Calculated properties

CdI2-type silicon disulfide, holes by HSE06+SOC → maximum power factor divided by relaxation time at 300 K 70 ×10¹⁰ W/(m K² s), maximum power factor divided by relaxation time at 600 K 130 ×10¹⁰ W/(m K² s), maximum power factor divided by relaxation time at 900 K 170 ×10¹⁰ W/(m K² s)
Cu$_{15}$Si$_4$ (100)/TiRe (100) interface by r²SCAN+rVV10 → work of separation 4.53 J/m^2, d$_{min}$ (film–substrate) 2.38 Å, work function of Cu$_{15}$Si$_4$ minus that of TiRe 0.126 eV
Ag$_8$Al$_3$ (C2/m) by DFT-r2SCAN → ρλ along the worst axis 11.5 ×10⁻¹⁶ Ω m²
1L Sb$_2$Te$_3$ supported on Tl (0001) by r²SCAN+rVV10 → ideal work of separation (unrelaxed) 0.518 J/m^2, monolayer–substrate separation 2.998 Å, WF of the contact 3.632 eV
Sr3Ta6Si4O26 (P-62m) by DFT-r2SCAN → compression modulus 95 GPa
CsRbAuSb (P2$_1$/m) by r²SCAN+rVV10 shifted to the HSE06 gap → calculated E$_{onset}$ − E$_g$ 0.11 eV, direct absorption onset at α = 10 μm⁻¹ 2.30 eV, direct optical absorption coefficient α at λ = 589 nm 6.3 per μm, ideal solar conversion efficiency of a 0.5 micron thick PV cell without phonon-assisted absorption 26.3 %
TiPd$_5$Pt$_6$ (Immm) by DFT-r2SCAN → occupation n_3d per Ti atom 2.7, band center ε_3d − E$_F$ of occupied Ti states -2.89 eV, occupation n_4d per Pd atom 9.2, band center ε_4d − E$_F$ of occupied Pd states -2.84 eV, occupation n_5d per Pt atom 8.9, band center ε_5d − E$_F$ of occupied Pt states -3.29 eV
α-Sr2CrO4 (I4/mmm), (001) surface, 12.6 Å film by DFT-PBEsol → surface energy 0.65 J/m^2
Mo2O5 (Cccm) by r²SCAN+U → rigidity modulus 22 GPa, Young's modulus 58 GPa
ZnBeP2ON4 (Cmc21), (001) surface by DFT-r2SCAN (remark: may be polar) → surface energy 1.82 J/m^2
Ca$_5$Ag$_4$ (C2/m) by DFT-r2SCAN → 3d-projected local density of states at the Fermi level per eV per calcium atom 0.55, 4d-projected local density of states at the Fermi level per eV per silver atom 0.026
CaSc$_2$Se$_4$ (I422), constrained to the CaAl$_2$Se$_4$ lattice by DFT-r2SCAN → static k value 15.2
BeMgCd$_2$Te$_2$Se$_2$ (Cmm2) by PBEsol+D3 → average electron effective mass 0.12 m0
stannite Cu$_2$ZnSiTe$_4$, neutral V$_{Cu}$, Cu-rich growth conditions by r²SCAN+rVV10 → E$_{form}$ 0.03 eV
P63/mmc SrAgP(10-10) on F-43m ZnTe(100) by r²SCAN+rVV10 with HSE06 band edges → valence band offset (SrAgP relative to ZnTe) 0.91 eV, conduction band offset (SrAgP relative to ZnTe) -0.18 eV
half-Heusler TiCoAs (F-43m) by DFT (LDA) → calculated E$_g$ (direct) 2.158 eV
FeGaGe (Fddd) by r²SCAN+DMFT at 600 K with a fixed double counting → magnetic-ion contribution to the states at the poorer edge of the DMFT gap (0 if there is no gap or a wide band sets it) 0.00 %, average long-lived magnetic moment of the Fe atoms from DMFT 0.90 μ_B
MgCr2O4 (Fd-3m) by DFT-PBEsol → calculated band-gap energy 1.65 eV [experiment: MgCr2O4 (Fd-3m): band gap 2.98 eV (nanostructure)]
NaCaFeH6 (F-43m) by DFT-HSE06 → calculated band-gap energy 3.29 eV
Na3Ag3W2O6F6 (R-3) by DFT-r2SCAN (remark: without LO-TO splitting) → highest optical phonon frequency at Γ 900 cm-1
Pt$_5$S$_5$Se$_4$Te (P3m1) by rVV10 → DOS near E$_F$ (about ±0.4 eV) 0.293 states/eV per atom
LaSc$_2$Pd$_2$ (I4/mmm) by DFT-r2SCAN → imaginary part of the dielectric constant due to interband transitions at 3 eV 6.6, imaginary part of the dielectric constant due to interband transitions at 5 eV 7.1
tetragonal yttrium niobate, Zr$_{Y}$, in the growth environment that most promotes this defect by r²SCAN with HSE06 band edges (remark: further charges may be stable) → formation energy at the VBM for charge state +1 -3.73 eV, formation energy at the VBM for charge state 0 0.65 eV
V$_5$Se$_4$ (C2/m), at T = 600 K by DFT-r2SCAN → phonon frequency below which 50% of the heat is carried 63 cm-1, phonon frequency below which 90% of the heat is carried 138 cm-1